First-principles data

trigonal ordered GaP<sub>0.5</sub>Sb<sub>0.5</sub> (P3m1, no. 156), uniaxially strained by -1% along [1-100] by PBEsol -> mean density of states in a window of roughly ±0.2 eV centred on E<sub>F</sub> 0.056 states/eV per atom, total energy per atom referenced to zero strain 0.737 meV/atom, uniaxial normal stress (compression negative) -0.967 GPa
tetragonal LiBBr<sub>4</sub> (P-42c, no. 112) by r2SCAN+rVV10 -> average QTAIM charge of Li 0.89 e, average QTAIM charge of B 1.52 e, average QTAIM charge of Br -0.60 e
calcium zirconate, slab cut parallel to the (010) plane, approximately 10 Å thick, indexed in the ordered unit cell, with Zn on the outermost Ca sites by HISS -> ionisation energy 7.49 eV
triclinic C<sub>40</sub>H<sub>60</sub>N<sub>2</sub>O<sub>6</sub> (P-1, no. 2) by rVV10 -> volume per atom 7.9 Å^3/atom [measured: volume = 8.25 Å³/atom (120 K, diffraction)]